Calculated properties

Compound  Space group  Case  Theory  Remark  Result  measured
Ti2Ga3/Ga2AsSb (110)  -  -  r²SCAN  -  interface energy 0.84 J/m²  -
LaTa2Ru3  P4/mmm  -  PBEsol  -  formation energy -0.30 eV per atom  -
Cs2Zn3O4  Ibam  at 300 K  r²SCAN  -  median speed (heat carriers along the worst direction) 1.7 km/s; median lifetime (heat carriers along the worst direction) 9.3 ps  -
ZnMg3O4  P-43m  at a temperature of 300 K  r²SCAN  -  lattice thermal conductivity 41 W/(m K); isotopically pure lattice thermal conductivity 44 W/(m K); lattice thermal conductivity in 100 nm grains 23 W/(m K); lattice thermal diffusivity 16 mm²/s; isochoric heat capacity 2.60 MJ/(m³ K); heat capacity weighted anharmonic linewidth percent of frequency 0.59  -
(1 0 -1) TaMgLaSrO6 surface  Pc  -  r²SCAN  -  surface energy 1.43 J/m²  -
CoMoTa2  Fm-3m  -  r²SCAN  -  magnetic moment 0.26 μB per atom  -
amorphous Ge0.3As0.06Te0.64  -  -  r²SCAN+rVV10  a learned potential made the glass  harmonic heat capacity (100 K) 0.181 J/(g K); harmonic heat capacity (150 K) 0.205 J/(g K); harmonic heat capacity (200 K) 0.215 J/(g K); harmonic heat capacity (250 K) 0.221 J/(g K); harmonic heat capacity (300 K) 0.224 J/(g K); harmonic heat capacity (400 K) 0.227 J/(g K)  -
IrFeTaTi  F-43m  -  r²SCAN  -  permittivity at 633 nm (ε1) 0.85; permittivity at 633 nm (ε2) 24  -
interface of In0.375Ga0.625N with In0.375Al0.625N (substrate: In0.375Ga0.625N(0001))  -  -  HSE06 + spin-orbit coupling  -  calculated first layer's gap 1.87 eV; calculated second layer's gap 2.79 eV  -
Cu2Ba2Te4O11Br2  P-1  -  HSE06  -  calculated least direct gap 2.99 eV; calculated band gap with spin-orbit coupling 2.96 eV  -
Ni2PdSi4  Cm  -  r²SCAN  -  formation energy -0.30 eV per atom  -
(1 0 0) barium zincate surface  Pna2_1  t_film = 15.8 Å  r²SCAN+D3(BJ)  -  surface ionization energy 2.58 eV  -
In2Zr2N  R-3m  -  PBEsol  -  elastic constant C33 231.7 GPa; elastic constant C44 39.47 GPa; Drude plasma energy (mean over directions) 4.078 eV; Drude plasma energy (in the basal plane) 4.454 eV; Drude plasma energy (along c) 3.197 eV; resistivity times mean free path, ρλ (mean over directions) 16.79 10⁻¹⁶ Ω m²  -
RuHf6Sb2  P-62m  -  r²SCAN  -  unscreened plasma energy of free electrons 3.24 eV; least unscreened plasma energy over polarisations 1.78 eV; lowest plasmon 18.36 eV; sunlight absorbed by an opaque piece 44 %; daylight through a 10 nm film 23 %; width of hyperbolic range 0.00 eV  -
CrSe2  Cmcm  -  rVV10+SOC  -  magnetic moment 0.00 μB per atom  -
Lu2Au2In  P4/mbm  -  r²SCAN  -  states at Fermi level with spin-orbit coupling 0.48 per eV per atom  -
Ta2CuF12  P-1  -  r²SCAN+rVV10  -  magnetic moment 0.07 μB per atom  -
rock-salt germanium selenide  -  -  r²SCAN  -  bulk modulus 63 GPa  GeSe (Pnma): bulk modulus 37.9 GPa
InPbCsCl6  P312  biaxial ε∥ = +1.5%, (0001) plane  PBEsol  -  volume 36.2 Å³ per atom  -
amorphous Si0.53Mg0.3Al0.17O1.61  -  -  r²SCAN+rVV10  a learned potential made the glass; this method failed its lab check; its conductivities tend to be low  Allen-Feldman thermal conductivity at 300 K 1.04 W/(m K); thermal diffusivity at 300 K 0.497 mm²/s  -
ZrAg2TeO6  R-3  -  r²SCAN  -  mean on site force constant (Ag) 64 N/m; mean on site force constant (Zr) 283 N/m; mean on site force constant (Te) 673 N/m; mean on site force constant (O) 200 N/m  -
SrPt2CuGa  I-4m2  (100) surface, 8.3 Å film  HSE06  -  density of states within about 0.2 eV of the Fermi level 0.352 states/eV per atom  -
Ga2Rh5Si  Pbam  -  r²SCAN  metallic, and in good metals electrons carry most of the heat  bulk over shear modulus 2.36; longitudinal sound speed 5.81 km/s; transverse sound speed 3.02 km/s; mean sound speed 3.38 km/s; Debye temperature 423 K; minimum lattice thermal conductivity 1.2 W/(m K)  -
scandium carbodiimide  R-3c  -  HSE06  -  calculated band gap 4.67 eV  -
AlIn2S4  I-4  -  PET-MAD-S 1.6 (machine-learned potential)  -  lowest optical phonon at the zone centre (negative if imaginary) 63.32 cm⁻¹  -
PtSn3S4Se4  Pm  neutral sulfur vacancy (V(S)) (site 1 of 4), 24 atoms per supercell, pure elements as reference  SevenNet-l3i5+D3(BJ) (machine-learned potential)  -  formation energy 1.55 eV  -
NaFe(SO4)F·2H2O  P2_1/m  -  r²SCAN+U  -  bulk modulus 45 GPa  -
ZrSeS on WS2  -  -  r²SCAN+rVV10 with HSE06 band edges  this method failed a lab check: barrier for holes  hole barrier from the lower sheet into the upper 0.358 eV  -
VKCl6  F-43m  -  MACE-MPA-0 (machine-learned potential)  -  lowest optical phonon at the zone centre (negative if imaginary) -31.06 cm⁻¹  -
ZnTeO4  C2/c  at a temperature of 300 K  r²SCAN  -  cubic forces at classical thermal displacements percent of harmonic 13; four phonon percent of heat carrying phonons scattering 18; tunnelling percent of conductivity 5  -
GaInMg4  P4/mmm  -  r²SCAN  -  wavelength (dip in reflectance) 710 nm; reflectance (dip in reflectance) 16 %  -
Sc3Co2  C2/m  -  r²SCAN  -  magnetic moment 0.00 μB per atom  -